DFT results

CaO2 (#139) / r²SCAN+rVV10 / mass per unit volume 3.39 g/cc / formation energy with respect to competing phases 76 meV/atom / cohesive energy 4.79 eV atom⁻¹; vs experiment: density = 3.23 g/cm³
a-Hf0.67Lu0.18Ta0.09La0.06O1.93 / r²SCAN+rVV10 (remark: a learned potential made the glass) / dens. 9.15 g/cc
a-Hf0.74Si0.26O2 / r²SCAN+rVV10 (remark: a learned potential made the glass) / mass density ρm 7.425 g/cc / Young's modulus (Y) 124.220 GPa / average cation coordination number 5.719 / average bond distance 2.012 Å / formation energy -3.501 eV atom⁻¹
fergusonite NdNbO4 / HSE / mass per unit volume 6.25 g/cc / formation energy with respect to competing phases -90 meV/atom
Ba2Bi2OSe4 (Pnma) / r²SCAN / mass per unit volume 6.19 g/cc / formation energy with respect to competing phases 74 meV/atom / cohesive energy 3.84 eV atom⁻¹
In2SiS5 (C2/m), no spin / r²SCAN+rVV10 / mass per unit volume 3.88 g/cc / cohesive energy 3.88 eV atom⁻¹
SrBeSbH (#156) / r²SCAN / mass per unit volume 4.729 g/cc / average nearest-neighbor distance ⟨dNN⟩ 1.986 Å / lattice constant a 4.245 Å / c-axis length 4.935 Å / average of the 3 shortest interatomic distances from the Sr site 2.503 Å
C6H8AuN3 (#12) / r²SCAN+rVV10 / mass per unit volume 2.94 g/cc
La3Pd4Ga7 (#12) / r²SCAN / mass per unit volume 8.02 g/cc / formation energy with respect to competing phases 61 meV/atom / cohesive energy 4.23 eV atom⁻¹ / density of states at the Fermi energy 0.45 per eV per atom
Cs2NiO2 (#139) / r²SCAN+U / mass per unit volume 4.50 g/cc / formation energy with respect to competing phases -33 meV/atom
CaAg2VO4 (#2) / r²SCAN+U / mass per unit volume 5.14 g/cc / formation energy with respect to competing phases 66 meV/atom / density of states at the Fermi energy 0.03 per eV per atom
AgCdAlTe3 (#122) / r²SCAN / mass per unit volume 5.43 g/cc / formation energy with respect to competing phases 6 meV/atom / cohesive energy 2.86 eV atom⁻¹
PtZrF6 (#148) / GGA-PBEsol (remark: doubtful) / mass per unit volume 4.885 g/cc / lattice constant a 5.693 Å / c-axis length 14.54 Å
amorphous Ta76Nb24 oxide / r²SCAN+rVV10 (remark: a learned potential made the glass) / dens. 6.64 g/cc
TlMg4Te30O65 (#1) / r²SCAN / mass per unit volume 5.81 g/cc / formation energy with respect to competing phases 13 meV/atom / cohesive energy 3.84 eV atom⁻¹
Ba2Ca2As2O (#139) / r²SCAN+rVV10 / mass per unit volume 4.65 g/cc / formation energy with respect to competing phases -70 meV/atom / cohesive energy 4.55 eV atom⁻¹
YSc2Ge4 (#71) / GGA-PBEsol / mass per unit volume 5.737 g/cc / average nearest-neighbor distance ⟨dNN⟩ 2.633 Å / lattice constant a 3.861 Å / lattice constant b 4.008 Å / c-axis length 17.56 Å / mean first-shell distance ⟨R⟩ for the Ge site 2.529 Å
Ag2Au6GaSb (#5) / GGA-PBEsol / mass per unit volume 15.03 g/cc / average nearest-neighbor distance ⟨dNN⟩ 2.854 Å / lattice constant a 4.972 Å / lattice constant b 14.83 Å / c-axis length 4.951 Å / angle between the a and c axes of the conventional cell 105.9 deg
Cr5O12 (#148) / r²SCAN+U / mass per unit volume 3.02 g/cc / formation energy with respect to competing phases -7 meV/atom
PtVO2 (Cmc21) / r²SCAN+U / mass per unit volume 9.85 g/cc / formation energy with respect to competing phases 76 meV/atom / density of states at the Fermi energy 0.48 per eV per atom
LaYbSe3 (#63) / r²SCAN / mass per unit volume 6.792 g/cc / c-axis length 10.00 Å; vs experiment: a = 4.062, b = 13.094, c = 9.932 Å (on the paper's own axes)
Sr2Au4In3Al (#115) / r²SCAN / mass per unit volume 9.17 g/cc
Sc12Ni6Ge (Im-3) / r²SCAN / mass per unit volume 4.48 g/cc
Sc15Ru16N15 (#143), without spin polarization / r²SCAN / mass per unit volume 7.31 g/cc / cohesive energy 6.29 eV atom⁻¹ / density of states at the Fermi energy 0.457 per eV per atom